Simulation summary

When Bi2CuS4 (Pnma) is calculated with r2SCAN+rVV10, the E_f is -0.28 eV atom⁻¹. When NdTcAsO (P4/nmm) is calculated with r2SCAN meta-GGA, the E_f is -1.91 eV atom⁻¹. When Sc9Ga3O2 (P-3m1) is calculated with r2SCAN meta-GGA, the E_f is -1.26 eV atom⁻¹. When ScTaO4 (C2/m) is calculated with r2SCAN meta-GGA, the E_f is -3.46 eV atom⁻¹. When Sc2InAl2N5 (R3m) is calculated with DFT (PBEsol), the E_f is -1.23 eV atom⁻¹. When Cd4Hg2STe5 (P3m1) is calculated with HSE06 hybrid DFT, the E_f is -0.46 eV atom⁻¹. When NbGa3 (I4/mmm) is calculated with r2SCAN meta-GGA, the E_f is -0.35 eV atom⁻¹. When CdC10N2H8I2 (Cmmm) is calculated with r2SCAN+rVV10, the E_f is -0.09 eV atom⁻¹. When Fe2Al3 (I4/mmm) (no spin) is calculated with r2SCAN meta-GGA, the E_f is -0.18 eV atom⁻¹. When full-Heusler Co2TiGa is calculated with vdW-DF-cx, the E_f is -0.55 eV atom⁻¹. In experiments on it, the formation enthalpy is -217 kJ/mol, or -0.562 eV per atom (at 298 K, by direct synthesis calorimetry). When W2MoS2Se2Te2 (P3m1) is calculated with HSE06+D3(BJ) (remark: doubtful: it includes the strain energy of another functional's geometry), the E_f is -0.57 eV atom⁻¹. We ran HSE06 hybrid DFT on gallium niobate (GaNbO4) (P2/c) and found that its E_f is -2.47 eV atom⁻¹. We ran PET-OMat-S (machine-learned potential) on Y2Sc2InN5 (R3m) and found that its E_f is -1.41 eV atom⁻¹. When ZnSnS3 (R-3) is calculated with rev-vdW-DF2, the E_f is -0.58 eV atom⁻¹. When AuCu4In (P3m1) is calculated with HSE06 hybrid DFT, the E_f is 0.12 eV atom⁻¹. We ran r2SCAN meta-GGA on Tl6PoO12 (R-3) and found that its E_f is -0.78 eV atom⁻¹. When C6H14N2Te10 (P-1) is calculated with rVV10, the E_f is 0.26 eV atom⁻¹. When Cs3AcO3 (Imma) is calculated with r2SCAN+rVV10, the E_f is -2.07 eV atom⁻¹. We ran r2SCAN meta-GGA on Sr2Au3Zn2 (Cmcm) and found that its E_f is -0.64 eV atom⁻¹. When Cu3GeO2(PO4)2 (P21/m) is calculated with r2SCAN meta-GGA, the E_f is -1.68 eV atom⁻¹. When NaAgCdS2 (P3m1) is calculated with TPSS, the E_f is -0.59 eV atom⁻¹. We ran r2SCAN+rVV10 on Ir2Te2BrCl (Pmm2) and found that its E_f is -0.38 eV atom⁻¹. We ran r2SCAN meta-GGA on Sc4Ta2In3C3 (C2/c) and found that its E_f is -0.69 eV atom⁻¹. We ran r2SCAN meta-GGA on Sc8RhPt2 (C2/m) and found that its E_f is -0.77 eV atom⁻¹.